Calculated properties

CaNbNO2 (P4mm); DFT (r2SCAN); volume: 13.7 Å³/atom
MoPt$_{2}$Zn (P4/mmm); rMS-RPBEl; volume: 14.6 Å³/atom
Zr6IrCo (I4/mmm); DFT (r2SCAN); volume: 20.1 Å³/atom
Mg4SSe3 (Pm-3m), -0.8% uniaxial strain along [110]; BLYP; volume: 21.2 Å³/atom
AgLiS$_{3}$Si (Cc); hybrid DFT (HSE06); volume: 20.6 Å³/atom
MoTa$_{3}$W$_{2}$ (P2/m); HISS; volume: 16.7 Å³/atom
OsSb$_{3}$Th (Pbcm); DFT (r2SCAN); volume: 24.9 Å³/atom
La$_{3}$O$_{6}$V (Cmc2$_{1}$); r2SCAN+U; volume: 16.0 Å³/atom
Nb$_{2}$Se (C2/m); r2SCAN+rVV10; volume: 18.6 Å³/atom [lab value: volume = 18.51 Å³/atom (diffraction)]
CuS$_{3}$SnY (Pnma); DFT (r2SCAN); volume: 21.3 Å³/atom
Al$_{2}$SeSi (R$\bar{3}$m); TM; volume: 17.9 Å³/atom
Cr$_{x}$Ta$_{1-x}$B$_{2}$ (x = 0.75) (P6/mmm), randomly mixed alloy; DFT (r2SCAN); volume: 8.2 Å³/atom
MoN$_{3}$Zr$_{4}$ (P6$_{3}$/mmc); DFT (r2SCAN); volume: 14.0 Å³/atom
NaAlSe2 (I-42d); PET-OMAD-S+D3(BJ) (machine-learned potential); volume: 24.2 Å³/atom [lab value: NaAlSe2 (C2/c): volume = 24.88 Å³/atom (diffraction)]
Ba2MgCu3Sb2P2 (Pm), 2 + 2 superlattice; DFT (r2SCAN) (remark: doubtful: this method may have relaxed the cell to another structure than the given one); volume: 22.5 Å³/atom
AsMo$_{2}$P (Pmm2); DFT-PBEsol; volume: 15.0 Å³/atom